{"formula": "Ge1 Mn1 O6 Ti1", "sg": "P42nm", "xc": "r2SCAN+U", "vibrational free energy (50 K) [meV/atom]": 79, "vibrational free energy (100 K) [meV/atom]": 78, "vibrational free energy (200 K) [meV/atom]": 73, "vibrational free energy (298 K) [meV/atom]": 62, "vibrational free energy (600 K) [meV/atom]": -7, "vibrational free energy (1000 K) [meV/atom]": -152}
{"formula": "CaMg9Au3", "sg": "C2/m", "xc": "DFT (r2SCAN)", "bulk modulus [GPa]": 57}
{"formula": "C14H14O2S2", "sg": "C2/c", "xc": "r2SCAN+rVV10", "field gradient Vzz (O) [×10²¹ V/m²]": 14.0, "field gradient's asymmetry (O)": 0.34, "quadrupole coupling size (O) [MHz]": 8.66, "highest NQR line (O) [MHz]": 2.54, "field gradient Vzz (S) [×10²¹ V/m²]": -27.7, "field gradient's asymmetry (S)": 0.61}
{"formula": "Co1 Mg1 S2", "sg": "P63/mmc", "xc": "r2SCAN+rVV10", "theoretical band gap [eV]": 0.55}
{"formula": "O12 P4 Sb1", "sg": "P21", "xc": "hybrid DFT (HSE06)", "theoretical least direct gap [eV]": 1.33, "theoretical band gap with spin-orbit coupling [eV]": 1.26}
{"formula": "amorphous Si:H (93 at.% Si and 7 at.% H, 2.303 g/cc)", "xc": "r2SCAN+rVV10", "remark": "a learned potential made the glass", "Cahill-Pohl minimum thermal conductivity at 300 K [W/(m K)]": 1.1, "Cahill-Pohl minimum thermal conductivity at high temperature [W/(m K)]": 1.3, "longitudinal speed of sound [km/s]": 7.65, "transverse speed of sound [km/s]": 4.39}
{"formula": "Se3 Ti2", "sg": "C2/c", "xc": "DFT (r2SCAN)", "mean Bader basin volume (Ti) [Å³]": 10.3, "mean Bader basin volume (Se) [Å³]": 27.4}
{"formula": "Cd1 Cl6 K2 Pb1", "sg": "P4mm", "xc": "r2SCAN+rVV10", "nearest neighbours (Cd–Cl) [Å]": 2.51, "nearest neighbours (Pb–Cl) [Å]": 2.79, "nearest neighbours (K–Cl) [Å]": 3.27}
{"formula": "Hf3 Te2", "sg": "I4/mmm", "case": "single tantalum impurity atom", "xc": "r2SCAN+rVV10", "remark": "it replaces Hf", "heat of solution at saturation [eV]": -0.02, "change of volume [Å³ per solute atom]": -2.9}
{"formula": "2H-MoS2", "sg": "P63/mmc", "case": "electrons", "xc": "HSE06+SOC", "Seebeck coefficient at 900 K (doping 1e+18 per cm³) [μV/K]": -762, "Seebeck coefficient at 900 K (doping 1e+19 per cm³) [μV/K]": -564, "Seebeck coefficient at 900 K (doping 1e+20 per cm³) [μV/K]": -367, "Seebeck coefficient at 900 K (doping 1e+21 per cm³) [μV/K]": -176}
{"formula": "Sr2SnO4", "sg": "Pbam", "lab value": "Sr2SnO4 (Cmce): optical gap 4.6 eV (roughly, at an unstated temperature, by optical absorption)", "xc": "hybrid DFT (HSE06)", "theoretical band gap [eV]": 4.14}
{"formula": "Co1 Nb1 Si2 Ta1", "sg": "Imm2", "xc": "hybrid DFT (HSE06)", "theoretical band gap [eV]": 0.00}
{"formula": "K2 O7 P2 Sr1", "sg": "P21/c", "xc": "hybrid DFT (HSE06)", "theoretical least direct gap [eV]": 6.70, "theoretical band gap with spin-orbit coupling [eV]": 6.70}
{"formula": "Bi1 Ge3 Pd4 Sr2", "sg": "P-4m2", "xc": "DFT (r2SCAN)", "wavelength (dip in reflectance) [nm]": 410, "reflectance (dip in reflectance) [%]": 28}
{"formula": "Cs4 H5 Rb1", "sg": "R-3m", "xc": "r2SCAN+rVV10", "energy above hull [meV/atom]": 8, "cohesive energy [eV/atom]": 1.85, "density [g/cm³]": 3.44}
{"formula": "Ce1 Si1 Zn1", "sg": "P-6m2", "xc": "DFT (r2SCAN)", "net moment [μB/atom]": 0.00}
{"formula": "Bi2 O2 Sr5", "sg": "P4/mmm", "xc": "HSE06+SOC", "undoped Seebeck coefficient (a, 300 K) [μV/K]": 810, "undoped Seebeck coefficient (a, 600 K) [μV/K]": 430, "undoped Seebeck coefficient (a, 900 K) [μV/K]": 299, "undoped Seebeck coefficient (c, 300 K) [μV/K]": -1004, "undoped Seebeck coefficient (c, 600 K) [μV/K]": -543, "undoped Seebeck coefficient (c, 900 K) [μV/K]": -364}
{"formula": "Hf1 Sn2", "sg": "Cmcm", "case": "under biaxial strain of -1.5% in the (001) plane", "xc": "AM05", "density of states within about 0.2 eV of the Fermi level [states/eV per atom]": 0.366, "energy relative to the unstrained cell [meV/atom]": 4.264, "mean in-plane stress, positive in tension [GPa]": -2.105}
{"formula": "In1 Ni1 O3", "sg": "Pnma", "xc": "r2SCAN+U", "plasma frequency [eV]": 2.01, "rms Fermi velocity [×10⁵ m/s]": 3.52, "resistivity times mean free path [×10⁻¹⁶ Ω m²]": 45.4, "lowest plasma frequency [eV]": 1.92, "highest plasma frequency [eV]": 2.14, "resistivity times mean free path along best axis [×10⁻¹⁶ Ω m²]": 40.4}
{"formula": "tetragonal TlSe", "sg": "I4/mcm", "lab value": "formation enthalpy -61.1 kJ/mol (tetragonal, 298 K)", "xc": "vdW-DF-cx", "energy of formation [eV/atom]": -0.26}
{"formula": "La2Ni3AlSn4", "sg": "P-4m2", "xc": "DFT (r2SCAN)", "electrons per atom (filled shells, Al 3p)": 2.1, "band centre from the Fermi level (filled shells, Al 3p) [eV]": -3.93, "electrons per atom (filled shells, Sn 5s)": 1.3, "band centre from the Fermi level (filled shells, Sn 5s) [eV]": -7.89, "electrons per atom (filled shells, Sn 5p)": 2.9, "band centre from the Fermi level (filled shells, Sn 5p) [eV]": -3.09}
{"formula": "Ga1 Mg1 Pd6", "sg": "Cmmm", "xc": "DFT (r2SCAN)", "elastic constant (C44) [GPa]": 48.0, "elastic constant (C55) [GPa]": 84.0, "elastic constant (C66) [GPa]": 76.8}
{"formula": "C6H4BrCu2N5", "sg": "Cc", "case": "electron carriers", "xc": "HSE06+SOC", "remark": "The electrons are so heavy that they may hop rather than move in bands, which the calculation assumes", "Seebeck coefficient at 300 K (doping 1e+18 per cm³) [μV/K]": -698, "Seebeck coefficient at 300 K (doping 1e+19 per cm³) [μV/K]": -499, "Seebeck coefficient at 300 K (doping 1e+20 per cm³) [μV/K]": -301, "Seebeck coefficient at 300 K (doping 1e+21 per cm³) [μV/K]": -112}
{"formula": "NbMo3N2", "sg": "P4mm", "xc": "DFT (PBEsol)", "volume [Å³/atom]": 11.9}
{"formula": "Ba2 F10 Ni3", "sg": "C2/m", "xc": "r2SCAN+U", "theoretical least direct gap [eV]": 5.02}
{"formula": "CsNiGaF6", "sg": "Imma", "xc": "r2SCAN+U", "energy above hull [meV/atom]": 0.0, "density [g/cm³]": 4.61}
{"formula": "La4SnSe2S", "sg": "Imma", "xc": "r2SCAN+rVV10", "elastic constant (C44) [GPa]": 24.4, "elastic constant (C55) [GPa]": 22.8, "elastic constant (C66) [GPa]": 74.2}
{"formula": "Ga6 Li1 Si1", "sg": "Imma", "case": "(010) facet", "xc": "r2SCAN+rVV10", "surface energy [J/m2]": 0.79}
{"formula": "Ag10 Ca1 Zn2", "sg": "Fmmm", "xc": "DFT (r2SCAN)", "unscreened plasma energy of free electrons [eV]": 6.12, "least unscreened plasma energy over polarisations [eV]": 5.88, "lowest plasmon [eV]": 7.67, "plasmonic quality −ε1/ε2 at 633 nm": 2.7, "sunlight absorbed by an opaque piece [%]": 16, "daylight through a 10 nm film [%]": 40}
{"formula": "Ba1 Cd1 O2", "sg": "Pnma", "case": "(011) facet", "xc": "the study of adsorption in HSE06+D4 (starting from r2SCAN's structures)", "adsorption energy of H by HSE06+D4 [eV]": -0.476}
{"formula": "Br1 F2 Sb1", "sg": "P21", "xc": "r2SCAN+D4", "energy of formation [eV/atom]": -1.86}
{"formula": "C9H18Cl2N6OS", "sg": "P-1", "xc": "r2SCAN+rVV10", "electron mass (at 4° from [11−1]) [m_e]": 1.7, "electron mass (at 9° from [1−1−1]) [m_e]": 5.9}